Calculated properties

At the r2SCAN meta-GGA level, Ge₃AsP₂ (C2/m) shows a formation energy from the elements of -0.04 eV/atom.

According to HSE06 hybrid DFT, Rb₂TeO₃ (C2/m) has an atomic volume of 24.1 Å3/atom. Measurements on it find a volume of 22.73 Å³/atom (diffraction).